crystal; space group; case; method; remark; result; experimental value
Np1 Rb2 Se6 U1; Fm-3m, #225; -; r2SCAN+rVV10; -; "U-projected spin moment magnitude from a calculation with spin-orbit coupling 0.27 μ_B; Np-projected spin moment magnitude from a calculation with spin-orbit coupling 2.78 μ_B; net spin moment μ_S from a spin-orbit calculation 2.82 μB per formula unit"; -
alpha-Al2O3; R-3c, #167; hole-type charge carriers; PBEsol on HSE06 bands with spin–orbit coupling; -; maximum phonon energy 113 meV; -
Ge1 Mn1 Te3; R-3, #148; two-dimensional structure, number of layers: 2; LDA; -; E_vac − E_F 4.95 eV; -
O8 Ti3 W1; Immm, #71; neutral Ti-site vacancy (site 2 of 2), 36-atom host supercell; r2SCAN; -; "average DOS within approximately ±0.4 eV of the Fermi level 0.281 states/eV per atom; degree of spin polarisation around E_F 39.39 %; net spin magnetic moment per cell 1.981 μ_B; highest spin magnetic moment among all atomic sites 0.311 μ_B"; -
InAs0.622P0.378; F-43m, #216; randomly mixed alloy; HSE06; -; "calculated band gap in the presence of spin-orbit coupling 0.70 eV; calculated bandgap bowing coefficient b 0.09 eV"; -
La1 Ru1 Sn3; I4mm, #107; -; r2SCAN; -; "ε_1 at 633 nm 2.1; ε_2 at 633 nm 21"; -
Ca3 In3 Rh2; P-62m, #189; -; r2SCAN; -; "ħω_p (intraband, unscreened) 5.27 eV; lowest principal unscreened plasma frequency 4.74 eV; lowest plasmon energy 9.45 eV; plasmonic quality factor −ε_1/ε_2 at 633 nm 0.37; solar absorptance α_s (opaque) 33 %; fraction of daylight transmitted by a 10-nm-thick film 31 %"; -
NaSrSb; F-43m; -; r2SCAN; -; average volume per atom 37.2 Å3/atom; -
Ca2 Ga1 Ir1; R3m, #160; -; r2SCAN+rVV10; -; "ħω_p (intraband, unscreened) 3.89 eV; lowest principal unscreened plasma frequency 3.70 eV; lowest plasmon energy 8.12 eV; solar absorptance α_s (opaque) 40 %; fraction of daylight transmitted by a 10-nm-thick film 34 %; bandwidth of hyperbolic dispersion 0.00 eV"; -
Ga2 Ni9 Sn1; P4/mmm, #123; -; r2SCAN; -; average volume per atom 11.6 Å3/atom; -
I6 Te1 Tl2; P2_1/c, #14; -; HSE06+D3; -; calculated minimum direct band gap 2.18 eV; optical gap 1.47 eV (optical)
Si0.4286N0.5714 glass; -; substitutional Mn on the Si site, site-to-site average; HSE06; "this method missed its lab check in oxides; a learned potential made the glass; only 1 of 6 sites gave a value"; "vertical transition level (0 → +1) relative to the valence band maximum -0.38 eV; vertical CTL (0 → +1) depth from the CBM 4.52 eV"; -